Values from experiment

compound, source, volume of the unit cell [Å³]
"Nb3Sn (Pm-3n, Z = 2, powder, 300 K, synchrotron X-ray diffraction)", measured, 148.5
"CrAg2O4 (Pnma, 28 atoms per cell, diffraction)", measured, 391.9
"CaF2 (fluorite, Fm-3m, Z = 4, 298 K)", measured, 162.8
"Eu2ZnGe2S6O (P-421m, 24 atoms per cell, powder XRD)", measured, 543.8
"K2FeF5 (Pnma, Z = 4, powder diffraction)", measured, 484.8
"BaTi4O9 (Pmmn, Z = 2)", measured, 346.8
"Ga3Ta (D022, I4/mmm, Z = 2)", measured, 125.4
"NpB2C (ThB2C type, R-3m, hexagonal axes, Z = 9)", measured, 397.9
"NdNa5(WO4)4 (I41/a, 104 atoms per cell, single crystal)", measured, 1530
"BaLiH3 (inverse cubic perovskite, Pm-3m, 5 atoms per cell, 298 K, XRD)", measured, 65.11
"Pb3Br2O2 (Pnma, Z = 4, diffraction)", measured, 705.7
"ZrF4 (α, tetragonal, P42/m, Z = 8)", measured, 481.6
"CsThCuS3 (Cmcm, Z = 4, single crystal, single-crystal X-ray diffraction)", measured, 658.9
"Rb2CuH12S2O14 (P21/c, 62 atoms per cell, 298 K, diffraction)", measured, 687.1
"TaSe2 (4H(a), P-6m2, 12 atoms per cell)", measured, 260.3
"FeTe (NiAs type, P63/mmc, 4 atoms per cell, composition may deviate from nominal)", measured, 70.66
"Co2Hf (C15, Fd-3m, Z = 8, 298 K)", measured, 327.9
"CsC10 (Im-3, 132 atoms per cell, diffraction)", measured, 1639
"SrLiSb (Pnma, 12 atoms per cell, diffraction)", measured, 327.5
"ZnH6C4SN (Cmc21, Z = 8, 293 K, diffraction)", measured, 1018
"Al3Ni2 (P-3m1, 5 atoms per cell)", measured, 69.06
"BaMn(CO3)2 (R-3m, hexagonal axes, Z = 3, X-ray diffraction)", measured, 388.7
"GdCo3 (PuNi3 type, R-3m, hexagonal axes, 36 atoms per cell)", measured, 539.2
"Pb2SO4F2 (C2/c, Z = 4, diffraction)", measured, 523.1
"NdSe (Fm-3m, Z = 4, diffraction)", measured, 203.2
"TiCl3 (β, P63/mcm, 8 atoms per cell, X-ray diffraction)", measured, 198.1
"SiF4 (I-43m, 10 atoms per cell, diffraction)", measured, 158.3
"BaNbO3 (perovskite, Pm-3m, 5 atoms per cell, second of two samples, powder diffraction)", measured, 68.59
"Se (gray, hexagonal, P3121, 3 atoms per cell)", measured, 81.79
"BaThO3 (perovskite, Pm-3m, 5 atoms per cell, cubic perovskite cell)", measured, 90.52
"Co(OH)2 (CdI2 type, P-3m1, Z = 1)", measured, 40.64
"Gd3Ga5O12 (Ia-3d, 160 atoms per cell)", measured, 1896